Calculated properties

## trigonal Cs1 Cu3 Se2 (P-3m1), compare: mixture
PBEsol results
volume in PBEsol: 28.47 Å³ per atom
formation energy in PBEsol: -0.380 eV per atom

## hexagonal Cu2 In1 Y1 (P6_3/mmc), compare: mixture
PBEsol results
volume in PBEsol: 18.06 Å³ per atom
formation energy in PBEsol: -0.344 eV per atom
measured: Cu2 In1 Y1 (Fm-3m): volume 17.98 Å³/atom (diffraction)

## orthorhombic Al1 Ca1 F5 (Pnma), compare: mixture
PBEsol results
volume in PBEsol: 13.11 Å³ per atom
formation energy in PBEsol: -3.731 eV per atom
measured: Al1 Ca1 F5 (C2/c): volume 13.09 Å³/atom (diffraction)

## monoclinic K2 O5 Si1 Ti1 (C2/m), compare: mixture
PBEsol results
volume in PBEsol: 18.14 Å³ per atom
formation energy in PBEsol: -2.632 eV per atom